1. Ca4Ni3C5 (space group C2/m): DFT (r2SCAN) theoretical density 3.24 g/cc, energy relative to the most stable decomposition products 336 meV/atom, crystal binding energy relative to isolated atoms 4.96 eV/atom, total DOS at the Fermi energy 0.28 per eV per atom
2. SmHg2Ga2 (space group I4/mmm): DFT (r2SCAN) theoretical density 10.64 g/cc, energy relative to the most stable decomposition products 83 meV/atom, total DOS at the Fermi energy 0.25 per eV per atom
3. vacancy-ordered double perovskite Cs2SnCl6 (space group Fm-3m), +1.2% biaxial strain in the (001) plane: DFT (r2SCAN) (remark: doubtful) directionally averaged hole effective mass (harmonic mean) 1.954 m_0
4. CsCl-type CsBr (space group Pm-3m): DFT-LDA Voigt–Reuss–Hill shear modulus 12.21 GPa, Young's modulus (Voigt–Reuss–Hill average) 30.72 GPa, C11 36.71 GPa, C12 13.41 GPa, C44 12.59 GPa [measured: shear modulus 8.8 GPa (cubic, 293 K, polycrystal average from single-crystal data), Young's modulus 22 GPa, C11 29.69 GPa (single crystal, 300 K, isothermal, converted from adiabatic, ultrasonic), C12 7.8 GPa (single crystal, 298 K, adiabatic), C44 7.5 GPa (CsCl structure, single crystal, 298 K, adiabatic, ultrasonic)]
5. rutile germanium dioxide (space group P4_2/mnm), +1.5% biaxial strain in the (001) plane, other dimensions held: rigid-ion Morse (force field) total energy per atom referenced to zero strain 7.653 meV/atom, average in-plane normal stress (+ tensile, − compressive) 8.272 GPa
6. NbVBr6 (space group R-3): r²SCAN+U maximum local moment m_max 2.57 Bohr magnetons, μ_0M_s 0.00 T
7. MnP-type tungsten phosphide: PET-OMAD isochoric thermal pressure coefficient γV (ML potential, 300 K) 2.94 MPa/K
8. K2UReO6 (space group Fm-3m): DFT (r2SCAN) theoretical density 7.14 g/cc, crystal binding energy relative to isolated atoms 5.69 eV/atom, total DOS at the Fermi energy 0.25 per eV per atom
9. Sc4Se4S (space group P-1): DFT (r2SCAN) optical transmission window width above the lowest-energy plasmon 0.00 eV, width of the photon-energy range with indefinite permittivity 0.00 eV, chroma in the L*a*b* color space 14, L* 49, colour coordinate a* -2, yellowness (b*) -14
10. ScH (space group P4/nmm): phonons alone in r²SCAN, at 300 K electron MFP at 300 K from r²SCAN 3.8 nm
11. LiRhH8 (space group I-4): r²SCAN+D4 theoretical density 2.31 g/cc
12. Eu2MgCl6 (space group P-3): DFT (r2SCAN) theoretical density 4.25 g/cc, energy relative to the most stable decomposition products 50 meV/atom, crystal binding energy relative to isolated atoms 4.05 eV/atom
13. cubic spinel nickel rhodite: DFT (r2SCAN) volume 11 Å3/atom
14. LiYTe2 (space group R-3m): PET-OMAD-S (machine-learned potential) Voigt–Reuss–Hill shear modulus 22.15 GPa, Young's modulus (Voigt–Reuss–Hill average) 53.25 GPa, C11 66.85 GPa, C12 12.27 GPa, C13 14.83 GPa, C33 51.69 GPa
15. fcc scandium dihydride: PET-OMAD-S (machine-learned potential) longitudinal acoustic velocity (polycrystalline average) 7.654 km/s, transverse wave speed cT in a polycrystalline solid 4.439 km/s, Debye temperature from elastic constants 710.7 K
16. PdAu2O4 (space group P4/m): DFT (r2SCAN) volume 16 Å3/atom
17. Rb4(O2)3 (rubidium sesquioxide) (space group R3c): DFT (r2SCAN) volume 20 Å3/atom [measured: Rb4(O2)3 (I-43d): volume 20.03 Å³/atom (diffraction)]
18. GaAl2P2As (space group Imm2), neutral Al antisite on the Ga site, 30-atom cell, from the pure elements: DFT (PBE) (remark: doubtful: it includes the strain energy of another functional's geometry) formation energy E_f -0.4 eV
19. SrZnAsF (space group P4/nmm): DFT (PBEsol) (remark: doubtful) directionally averaged hole effective mass (harmonic mean) 0.339 m_0
20. YB3 (space group Pbam): DFT (PBE) shear modulus of elasticity 111 GPa, elastic modulus (E) 267 GPa
21. Li2SiN2 (space group P4_2/nmc): hybrid DFT (HSE06) calculated minimum direct band gap 4.51 eV
22. Nb2CoB2H (space group P4/mbm), no spin: DFT (r2SCAN) compression modulus 272 GPa
23. NaTc3O9 (space group P-3m1): DFT (PBEsol) total magnetic moment per atom 0.0 μB per atom
24. NaLuCl4 (space group P2/c): DFT (PBE) theoretical density 3.36 g/cc, energy relative to the most stable decomposition products 4 meV/atom, crystal binding energy relative to isolated atoms 3.97 eV/atom
25. cubic BAs (space group F-43m), at 16 GPa: GW (G0W0@PBE) calculated direct band gap 4.264 eV [measured: BAs (zinc blende, F-43m) at ambient pressure: smallest direct gap 4.12 eV (300 K, spectroscopic ellipsometry)]
26. Lu2RuZn (space group Fm-3m): r²SCAN+rVV10 volume 19 Å3/atom
27. Nb2S3Se (space group P3m1), +2% biaxial strain in the (0001) plane, other dimensions held: PBE+D3(BJ) calculated band gap 0.0 eV
28. GeAsS (space group C2/m): r²SCAN+D4 heat of formation -0.2 eV/atom
29. HfZrSe4 (space group C2/m), freestanding sheet, 2 layers: PET-OMAD-S+D3(BJ) (machine-learned potential) cleavage energy 0.8 J/m²
30. Cu2InGaO4 (space group P-3m1), Sn-on-Ga substitution, 1 in 4: RPBE (remark: doubtful: it includes the strain energy of another functional's geometry) energy of substitution 1.2 eV
31. Zn2GaTe2Cl3 (space group C2): hybrid DFT (HSE06) calculated band gap 3.8 eV
32. half-Heusler ScPtSb (space group F-43m): DFT (r2SCAN) volume 21 Å3/atom